compound, space group, case, method, remark, result, experimental value
Au2CaGe2, No. 139, -, DFT (r2SCAN), -, volume 20 Å³ per atom, volume = 20.08 Å³/atom (diffraction)
Ga2Au, No. 225, -2.4% strain applied along the [001] axis, DFT (r2SCAN), -, "density of states within about 0.2 eV of the Fermi level 0.288 states/eV per atom; mean Fermi velocity 11.67 10⁵ m/s; Drude plasma energy (mean over directions) 7.723 eV; Drude plasma energy (in the basal plane) 7.859 eV; Drude plasma energy (along c) 7.444 eV; resistivity times mean free path, ρλ (mean over directions) 10.79 10⁻¹⁶ Ω m²", -
Ru4GeSi3, No. 146, -, DFT-PBEsol, without LO-TO splitting, highest zone-center phonon frequency 437 cm⁻¹, -
Y2CaO3Te, No. 136, -, DFT (r2SCAN), -, density-of-states mass of the electrons 6.24 mₑ; electron mass in the lightest direction 1.84 mₑ; electron mass in the heaviest direction 2.40 mₑ; electrons' distance to the next band at their edge 0.04 eV; density-of-states mass of the holes 4.09 mₑ; hole mass in the lightest direction 0.16 mₑ, -
CsCl-type AlRu, -, -, optB88-vdW, -, formation energy -0.6 eV per atom, formation enthalpy = -124 kJ/mol (by direct synthesis calorimetry)
SiC, No. 156, -1% strain applied along the [1-100] axis, DFT-PBEsol, -, "energy relative to the unstrained cell 1.527 meV/atom; uniaxial stress, positive in tension -4.502 GPa", -
HgSrSi, No. 74, -, "r2SCAN, from the Fermi surface", -, mean plasma frequency 3.96 eV, -
KI, No. 225, at a pressure of 4 GPa, GW (G0W0@PBE), -, calculated smallest direct gap 6.482 eV, "KI (rocksalt, Fm-3m) at ambient pressure: band gap = 6.3 eV (80 K, direct, Γ15(3/2)-Γ1 interband threshold, optical absorption)"